Calculated properties

ordered Ga0.2Al0.8N [I4/m, No. 87], -1.5% uniaxial strain parallel to [100] by HSE06 => calculated smallest direct gap 5.329 eV, hole conductivity effective mass (directional harmonic mean) 0.588 mₑ, total energy per atom referenced to zero strain 2.284 meV per atom, longitudinal stress in uniaxial tension (+) or compression (−) -6.358 GPa
Hf2TiS3Se3 [P3m1, No. 156] by rVV10 => calculated smallest direct gap 0.269 eV
potassium aluminate (KAlO2) [P6_3/mmc, No. 194] by rev-vdW-DF2 => calculated smallest direct gap 4.625 eV
In2HfBr2I4 [C2/m] by HSE06 => calculated smallest direct gap 2.936 eV
tetragonal silicon disulfide [I-42d, No. 122], biaxially strained by +1.6% in the (001) plane by HSE06 => calculated smallest direct gap 4.434 eV
zirconium diselenide (ZrSe2) [P2_1/m, No. 11], lattice parameters set to ZrS2 values by HSE06 => calculated smallest direct gap 1.101 eV [measured: unstrained ZrSe2 (P-3m1): smallest direct gap = 1.61 eV]
Na3InCl6 [R3, No. 146] by DD-r²SCANH => calculated smallest direct gap 7.286 eV
molybdenum hexafluoride (MoF6) [P-31m, No. 162], at a pressure of 1.5 GPa by HSE06+D3 => calculated smallest direct gap 6.039 eV
ScGa2AlN4 [P3m1, No. 156], (0001) plane strained biaxially by -4.5%, remaining dimensions unchanged by DD-RSH-CAM => calculated smallest direct gap 4.675 eV
SrO2 [Immm], (100) surface, 10.5 Å film by r2SCAN => calculated smallest direct gap 2.333 eV
Mg3H4Si2O9 [P31m, No. 157], free-standing 2D crystal, number of layers: 2 by HSE06+D3 => calculated smallest direct gap 0.860 eV
ScInAl2N4 [R-3m, No. 166], at a pressure of 5 GPa by PBEsol => calculated smallest direct gap 2.305 eV
B20 RuGe by HISS => calculated smallest direct gap 0.955 eV [measured: band gap = 0.15 eV (B20 cubic, ceramic, electrical resistivity)]
C4H4O2 [P2_1, No. 4], biaxially strained by +1% in the (001) plane by HSE06+D3 => calculated smallest direct gap 5.046 eV, total energy per atom referenced to zero strain -0.050 meV per atom, mean in-plane stress (negative in compression) 0.128 GPa
BaPb2O3 [Imma, No. 74] by LAK => calculated smallest direct gap 1.756 eV
KCaP [P-62m, No. 189] by SCAN => calculated smallest direct gap 0.923 eV
CsRbH2Br4 [I422], on the lattice of CsRbH2Cl4 by r²SCAN0+SOC => calculated smallest direct gap 6.661 eV
InGa5As6 [P31m, No. 157], +3% uniaxial strain parallel to [11-20] by DD-RSH-CAM => calculated smallest direct gap 0.805 eV
KBaSb [F-43m, No. 216] by r²SCAN-L => calculated smallest direct gap 1.476 eV
Cu2GeS2Se [Imm2], +1% biaxial strain in the (001) plane, other dimensions held by HISS (remark: doubtful) => calculated smallest direct gap 1.184 eV
Ga3PAsN [Imm2, No. 44] by r2SCAN => calculated smallest direct gap 0.186 eV
Mo3Se4Te2 [P3m1, No. 156], at a pressure of 4 GPa by r²SCANh => calculated smallest direct gap 1.425 eV
Ge3As2Sb [C2/m], +3% biaxial strain in the (001) plane by HSE06+D3 => calculated smallest direct gap 0.784 eV, total energy per atom referenced to zero strain 11.02 meV per atom, mean in-plane stress (negative in compression) 2.263 GPa
GeSiO3 [Pm-3m], on the lattice of GeTiO3 by HSEsol => calculated smallest direct gap 3.699 eV, 50th-percentile optical transition energy 6.878 eV
CdSn4Se5 [I4/m], +1.5% biaxial strain in the (001) plane by HSE06 => calculated smallest direct gap 0.396 eV
Al3PAsSb [Cm, No. 8], [010], [001] shear strain component = +2.25% by r2SCAN => calculated smallest direct gap 1.207 eV
GaAlB2P4 [Pm, No. 6], biaxially strained by -1.6% in the (100) plane by LDA (remark: doubtful: the gap is so narrow that the bands may be crossed or inverted) => calculated smallest direct gap 0.281 eV
AlBN2 [P-4m2, No. 115], [100], [001] shear strain component = +1.5% by PBEsol => calculated smallest direct gap 2.933 eV
mercury(I) fluoride (HgF) [I4/mmm, No. 139] by HISS => calculated smallest direct gap 4.231 eV
LuSb2O4Cl [P4/mmm] by BLYP+U => calculated smallest direct gap 1.723 eV